First-principles data

* rocksalt rubidium fluoride in Fm$\bar{3}$m: LAK isotropic modulus of rigidity 16.2 GPa, isotropic Young's modulus 42.4 GPa, polycrystalline Poisson's ratio ν 0.304, c$_{11}$ 78.5 GPa, c$_{12}$ 15.0 GPa, c$_{13}$ 15.0 GPa; vs experimental value: shear modulus = 12.74 GPa (rock salt, single crystal, 300 K, Hill average from single-crystal constants, ultrasonic pulse), Young's modulus = 33.35 GPa (NaCl structure, polycrystal, 298 K, Voigt-Reuss-Hill average of single-crystal constants, from single-crystal elastic constants), Poisson's ratio = 0.276 (298.15 K), C11 = 57 GPa (rock salt, single crystal), C12 = 14 GPa (NaCl type, single crystal, 298 K)
* ceria (CeO$_2$): SCAN isotropic modulus of rigidity 75.0 GPa, isotropic Young's modulus 199 GPa, polycrystalline Poisson's ratio ν 0.327, c$_{11}$ 365 GPa, c$_{12}$ 105 GPa, c$_{13}$ 105 GPa; vs experimental value: shear modulus = 82.7 GPa (cubic fluorite, ceramic, ultrasonic shear sound speed and XRD density), Young's modulus = 249 GPa (fluorite, polycrystal, 298 K), Poisson's ratio = 0.311 (cubic), C11 = 403 GPa (Brillouin scattering), C12 = 105 GPa (fluorite, single crystal, 298 K)
* half-Heusler ErPdBi: MS2 isotropic modulus of rigidity 44.8 GPa, isotropic Young's modulus 116 GPa, polycrystalline Poisson's ratio ν 0.294, c$_{11}$ 150 GPa, c$_{12}$ 65.7 GPa, c$_{13}$ 65.7 GPa; vs experimental value: Young's modulus = 110 GPa (half-Heusler, polycrystal, spark plasma sintered, PEM)
* Ni (nickel): vdW-DF2 isotropic modulus of rigidity 69.7 GPa, isotropic Young's modulus 182 GPa, polycrystalline Poisson's ratio ν 0.306, c$_{11}$ 218 GPa, c$_{12}$ 126 GPa, c$_{13}$ 126 GPa; vs experimental value: shear modulus = 79 GPa (soft-annealed), Young's modulus = 210 GPa (298 K), Poisson's ratio = 0.31 (fcc, 298 K), C11 = 247 GPa (fcc), C12 = 151 GPa